{"formula": "Sc5Co2In4 (Pbam, 22 atoms per cell, single crystal, 296 K, single-crystal XRD)", "source": "experimental", "volume of the unit cell": "436.2 Å³, or 19.83 Å³ per atom"}